crystal; space group; case; functional; remark; result; experiment
Sr6AgIn5; #65; -; DFT (r2SCAN); -; incompressibility 31 GPa; -
Rb2SrCr2O8; #166; (01-18) facet, top layer 2 O, then RbO; DFT (r2SCAN); -; change in distance of the outermost O atoms from the slab midplane on relaxation -0.14 Å; -
Sc3NiGa2Al3; #189; -; TM; -; density of states within about 0.2 eV of the Fermi energy 0.300 states/eV per atom; -
HfTi4Al; Cmmm; -; DFT (r2SCAN); -; resistivity × MFP, worst axis 16.0 ×10⁻¹⁶ Ω m²; -
Ta2V4C3P3; #15; -; DFT (r2SCAN); -; "D(EF) with spin-orbit interaction 0.43 per eV per atom; cohesive energy Ec including the spin-orbit interaction 6.33 eV per atom"; -
Ge0.1Te0.83S0.07 glass; -; -; r²SCAN+rVV10; "a learned potential made the glass; its conductivities tend to be high"; "Cahill–Pohl κ_min at 300 K 0.23 W/m-K; Cahill–Pohl κ_min(T → ∞) 0.23 W/m-K; longitudinal sound velocity 2.19 km/s; shear sound velocity 1.16 km/s"; -
Ti12Nb6Ir; R-3; -; DFT (r2SCAN); -; "electric field gradient Vzz at Nb -5.21 ×10²¹ V/m²; ηQ(Nb) 0.52; Nb quadrupolar coupling constant CQ (absolute value) 40.3 MHz; frequency of the uppermost Nb NQR line 6.57 MHz"; -
rutile SnO2; -; -; r²SCAN+rVV10; -; "ρ_calc 6.95 g/cc; decomposition energy ΔEd (compound minus competing phases) -548 meV per atom; atomisation energy per atom 5.01 eV per atom"; density 6.95 g/cm³ (298 K), cohesive energy 4.76 eV per atom (heats of formation)
Y3RhIr2ZnSn2; #38; -; DFT (r2SCAN); -; D(EF) with spin-orbit interaction 0.56 per eV per atom; -
C15H13ClNO2PSe; #2; -; r²SCAN+rVV10 shifted to the HSE06 gap; -; "long-wavelength refractive index 1.82; ion-clamped dielectric constant 3.31; index of refraction n for 589 nm light 1.87; Δn(λ → ∞) 0.133; birefringence value (Δn) at λ = 589 nm 0.149; νd 20"; -
Lu6WO12; R-3; electrons; HSE06+SOC; The electrons are so heavy that they may hop rather than move in bands, which the calculation assumes; "peak τ-scaled power factor σS²/τ at 300 K 5.3 ×10¹⁰ W/(m K² s); peak τ-scaled power factor σS²/τ at 600 K 3.7 ×10¹⁰ W/(m K² s); peak τ-scaled power factor σS²/τ at 900 K 3.0 ×10¹⁰ W/(m K² s)"; -
Nb6FeRu; I4/mmm; -; DFT (r2SCAN); -; maximum sphere-projected spin moment 2.29 Bohr magnetons; -
Eu2TiF8; #12; -; DFT (r2SCAN); -; V/N 15 Å^3/atom; -
Ag2CdSnTe2Se2; #42; -; r²SCAN+rVV10; -; "K/μ 3.98; speed of longitudinal sound waves 3.27 km/s; vt 1.42 km/s; average sound velocity 1.60 km/s; T_Debye 153 K; minimum lattice thermal conductivity 0.35 W/m-K"; -
Hg2C2S3I4; #14; -; r²SCAN+rVV10; -; V/N 29 Å^3/atom; volume 29.33 Å³/atom (173 K, diffraction)
LaGa(BO3)2; #148; -; DFT (r2SCAN); -; formation energy per atom -2.8 eV per atom; -
Rh2SnP; #14; -; DFT (r2SCAN); -; "electric field gradient Vzz at Sn 11.1 ×10²¹ V/m²; ηQ(Sn) 0.90; electric field gradient Vzz at P -3.94 ×10²¹ V/m²; ηQ(P) 0.44"; -
CsBa2Ni2H11; #139; -; r²SCAN+SOC; -; "valence-band spin-splitting energy 0.00 meV; α (VB spin splitting) 0.00 eV Å; SOC-induced conduction-band spin splitting 0.00 meV; conduction-band spin-splitting constant α 0.00 eV Å"; -
Rh2MnPb; Fm-3m; -; DFT (r2SCAN); -; "shear modulus of elasticity 51.3 GPa; Young modulus 140 GPa; Poisson coefficient 0.36; ρ_calc 12.1 g/cc; hydrostatic bulk modulus 168 GPa; universal anisotropy 2.1"; -
fluorite PaO2; -; -; r²SCAN+D4; -; V/N 13 Å^3/atom; volume 13.90 Å³/atom (diffraction)
GdY15O24; #5; -; DFT (r2SCAN); -; V/N 15 Å^3/atom; -
HfAs2; #140; -; DFT (r2SCAN); -; V/N 19 Å^3/atom; -
Li2La8Si6O24(O2); #147; -; G₀W₀@r²SCAN, before the exciton; -; calculated QP gap Eg (G₀W₀, no e–h interaction) 5.86 eV; -
sperrylite (PtAs2); -; point defect Ge_As; hybrid DFT (HSE06); -; "charge-state transition level (0/-) referenced to the VBM 0.00 eV; charge-state transition level (0/-) under the CBM 0.61 eV"; -